First-principles data

Crystal	Space group	Case	Functional	Result	lab value
Ir2HgTe	P-6m2	element: Te	PBEsol, harmonic	ratio of the lowest phonon gap's upper edge to its lower (1 if there is no gap) by PBEsol 1; zero-point energy by PBEsol 22.0 meV per atom; vibrational entropy at 298 K by PBEsol 166.8 J/(mol K); harmonic heat capacity at 298 K by PBEsol 96.8 J/(mol K); mean frequency of Te's vibrations by PBEsol 141 cm⁻¹; root-mean-square displacement of Te along one axis at 298 K by PBEsol 0.073 Å	-
calcite-type BGaO3	-	-	GGA-PBEsol	lowest optical phonon at the zone centre (negative if imaginary) 214.7 cm⁻¹; mean linear thermal expansion coefficient at 300 K 6.196 10⁻⁶/K; mean Grüneisen parameter at 300 K 1.222; heat capacity at constant pressure at 300 K 77.80 J/(mol K); entropy at 298.15 K 63.80 J/(mol K)	-
CaGe2Pd2	I4/mmm, no. 139	-	GGA-PBEsol	lowest optical phonon at the zone centre (negative if imaginary) 78.03 cm⁻¹; mean linear thermal expansion coefficient at 300 K 15.56 10⁻⁶/K; mean Grüneisen parameter at 300 K 2.081; heat capacity at constant pressure at 300 K 124.50 J/(mol K); entropy at 298.15 K 187.15 J/(mol K)	heat capacity = 123 J/(mol K) (ThCr2Si2-type tetragonal, single crystal, 300 K, relaxation calorimetry)
FLi	-	at 5 GPa	PET-OMAD-S (machine-learned potential)	mean linear thermal expansion coefficient at 300 K 28.92 10⁻⁶/K; mean Grüneisen parameter at 300 K 1.758; heat capacity at constant pressure at 300 K 41.06 J/(mol K); entropy at 298.15 K 32.48 J/(mol K)	FLi (Fm-3m) at ambient pressure: Grüneisen parameter = 1.6 (298 K, thermodynamic Grüneisen parameter), heat capacity = 41.6 J/(mol K) (298.15 K, evaluated compilation); FLi (NaCl structure, Fm-3m) at ambient pressure: linear thermal expansion coefficient = 32.7 10⁻⁶/K (300 K, X-ray); FLi (rock-salt, Fm-3m) at ambient pressure: standard entropy = 8.523 cal/(mol K)